| formula | symmetry | method | bulk modulus B0 [GPa] | experiment |
|---|---|---|---|---|
| K2SCl4I2 | I4/m | DFT (PBEsol) | 12 | - |
| CuNb₃O₈ | P-1 | r2SCAN meta-GGA | 154 | - |
| Sr₄Pt₃Au | Pmm2 | r2SCAN meta-GGA | 54 | - |
| ZrTaRu | Cmcm | r2SCAN meta-GGA | 195 | - |
| Li₂CuSn | F-43m | r2SCAN meta-GGA | 58 | - |
| otavite (cadmium carbonate) | - | r²SCAN, Reuss's bound, as under hydrostatic pressure | 98 | bulk modulus 97 GPa (calcite structure, powder, 300 K, high-pressure energy-dispersive XRD) |
| YTh4CoPd14 | C2/m | r2SCAN meta-GGA | 142 | - |
| ZnIrBr₆ | P-3 | PET-OMAD-S (machine-learned potential) | 13 | - |
| Zr3MoCN3 | Amm2 | PET-MAD-S 1.6 (machine-learned potential) | 227 | - |
| SrO₆Br₂ | C2/c | PBE0 | 29 | - |
| MgZrZn₄ | P6/mmm | r2SCAN meta-GGA | 80 | - |
| Sb4Se3S3 | P21/m | r²SCAN+rVV10 | 27 | - |
| V₂CoRh₃ | Cmmm | r2SCAN meta-GGA | 224 | - |
| MoRu₃Si₂ | P4/mmm | r2SCAN meta-GGA | 291 | - |
| CaRh4P3 | P4/mmm | r2SCAN meta-GGA | 167 | - |
| LiZrRhSn | F-43m | DFT (PBEsol) | 137 | - |
| Sc₅HfP₆ | C2/m | r2SCAN meta-GGA | 110 | - |
| CoRh₃As₄ | Pm | r2SCAN meta-GGA | 160 | - |
| LaNi4Ga | P-6m2 | r2SCAN meta-GGA | 138 | - |
| BaTiAs2 | P63/mmc | DFT (PBEsol) | 68 | - |
| Co₁₃Pt₃ | Pmm2 | r2SCAN meta-GGA | 227 | - |
| HfZrGe2As2 | P4mm | MACE-MPA-0 (machine-learned potential) | 113 | - |
| Lu2IrGe2 | C2/m | r2SCAN meta-GGA | 115 | - |
| BeB₂ON₂ | Cmc2₁ | r2SCAN meta-GGA | 312 | - |